PBEsol predicts that CeIn<sub>3</sub> in Pm-3m, #221 has an atomic volume of 25 Å³/atom. Experimentally, CeIn3 (Pm-3m) has a volume of 25.80 Å³/atom (diffraction).
r2SCAN gives the (101) facet of Li<sub>3</sub>CuAg<sub>4</sub> in I4/mmm, #139 a γ<sub>surf</sub> of 0.8 J/m^2.
r2SCAN gives BaBi<sub>6</sub>O<sub>4</sub>(PO<sub>4</sub>)<sub>4</sub> in P-1, #2 an average QTAIM atomic volume of Ba of 22.1 Å^3, an average QTAIM atomic volume of Bi of 18.3 Å^3, an average QTAIM atomic volume of P of 2.8 Å^3 and an average QTAIM atomic volume of O of 14.6 Å^3.
r2SCAN predicts that Magnéli phase V<sub>6</sub>O<sub>11</sub> has a net magnetization of 0.5 μB per atom.